DFT results

| Crystal | Symmetry | System | Theory | Result | measured |
|---|---|---|---|---|---|
| Sc5Sn3 | P63/mcm | - | revPBE+D3 | ΔHf -0.76 eV/atom | - |
| NbCoCu4 | F-43m | -3% biaxial strain in the (001) plane | SevenNet-l3i5 (machine-learned potential) | strain energy Es 21.40 meV/atom; average in-plane normal stress (+ tensile, − compressive) -9.699 GPa | - |
| Os4AlSi3 | Im-3m | - | r²SCAN | ΔHf -0.40 eV/atom | - |
| TaW2MoP4 | P-6m2 | - | r²SCAN | electrical resistivity at 300 K 18.1 uOhm cm | - |
| Sr4PSe2Br | P2/m | - | r2SCAN+rVV10 | energy separation ΔE to the next valence band 0.16 eV | - |
| CaLaAsTe | R3m | on the lattice of CaLaAsSe | r²SCAN | average distance from each atom to its closest neighbor 2.985 Å; ⟨dNN⟩ (Te site, 6-fold coordination) 3.157 Å | - |
| hafnium indium carbide MAX phase | - | - | vdW-DF3-opt2 | longitudinal sound speed cl 4.81 km/s; shear wave velocity 2.89 km/s; Debye temperature TD 367 K | Debye temperature = 330 K (211 MAX phase, calorimetric) |
| holmium oxysulfide | P-3m1 | (10-10) slab, outermost layer half a layer of S, subsurface HoO | r²SCAN | outward shift δz of outer S atoms with respect to mid-slab 0.06 Å | - |
| CaFe3Ti4O12 | Im-3 | - | HSE | magnitude of the largest Fe magnetic moment within atomic spheres 3.43 μ_B | ordered moment = 3.78 μB (for Fe, 1.5 K, neutron powder diffraction) |
| Y2MnSe4 | Fd-3m | at 600 K | r2SCAN+rVV10 | phonon thermal conductivity 2.2 W/m·K; lattice thermal conductivity κ_pure of isotopically pure material 2.2 W/m·K; κ_lat (grain size 100 nm) 1.5 W/m·K; lattice component of thermal diffusivity 1.5 mm²/s; constant-volume heat capacity 1.50 MJ/(m³ K); heat-capacity-weighted relative anharmonic linewidth (% of phonon frequency) 3.1 | - |
| HfTiMn4 | R3m | - | r²SCAN | abs(m_spin) on Hf (SOC) 0.37 μ_B; abs(m_spin) on Ti (SOC) 1.02 μ_B; total spin magnetic moment with spin-orbit coupling 4.01 μB per formula unit | - |
| Rb6MgBr8 | Fm-3m | - | r2SCAN+rVV10 | atomic volume 40.6 Å^3/atom | - |
| Mg4AuSn2 | Cmmm | - | r²SCAN | DOS(EF) 0.36 per eV per atom | - |
| ScPtP | P21/m | - | r²SCAN | DOS at EF with SOC 0.20 per eV per atom; cohesive energy per atom with spin-orbit coupling (SOC) 5.51 eV/atom | - |
| scandium oxysulphide | P63/mmc | - | r2SCAN's bands fitted to HSE06's (with spin-orbit coupling) | SOC-included HSE06 gap of the input bands 3.16 eV | - |
| C2H8IN | C2/m | - | HSE06+BSE | binding energy E_bind of the lowest momentum-direct exciton 1.140 eV; lowest dipole-allowed exciton energy 4.477 eV; RI at 589 nm (incl. excitons) 1.878 | - |
| RbKNaH3 | P21/m | - | r2SCAN shifted to the HSE06 gap | long-wavelength refractive index 1.62; high-frequency dielectric constant ε∞ 2.61; real part of the complex refractive index at 589 nm 1.66; long-wavelength birefringence 0.007; birefringence at 589 nm 0.008; Abbe number Vd 18 | - |
| SrNb4Se8 | C2/m | - | r2SCAN+rVV10 | ΔHf -1.17 eV/atom | - |
| SrGe2P2 | R-3m | sheet, 2 layers | r2SCAN+rVV10 | cleavage energy 0.80 J/m^2 | - |
| gallium monosulfide | P-6m2 | electrons | HSE06 with spin–orbit coupling | Seebeck coefficient (1e+18 cm⁻³ doping, 600 K) -670 μV/K; Seebeck coefficient (1e+19 cm⁻³ doping, 600 K) -472 μV/K; Seebeck coefficient (1e+20 cm⁻³ doping, 600 K) -274 μV/K; Seebeck coefficient (1e+21 cm⁻³ doping, 600 K) -95 μV/K | - |
| Tl3Bi2ScS6 | C2/m | - | r2SCAN+rVV10 | ΔE_hull 4 meV/atom; cohesive energy per atom 3.77 eV/atom; density 6.89 g/cm³; E_form (SOC) -0.772 eV/atom | - |
| Fe9(OH)27·5H2O | P1 | - | r2SCAN+U+rVV10, by a search for non-collinear orders | net magnetisation with non-collinear spins allowed 0.00 μB per formula unit | - |
| Ca2SnN2 | Cmce | - | r²SCAN | reflectance dip wavelength 700 nm; reflectivity at the dip wavelength 19 % | - |
| SrPtCu2 | Pmmn | - | r²SCAN | strontium electric field gradient (Vzz) -5.28 ×10²¹ V/m²; EFG asymmetry parameter η at the Sr site 0.79; magnitude of the Sr quadrupole coupling constant 38.9 MHz; highest Sr NQR frequency 6.15 MHz; copper electric field gradient (Vzz) 6.18 ×10²¹ V/m²; EFG asymmetry parameter η at the Cu site 0.06 | - |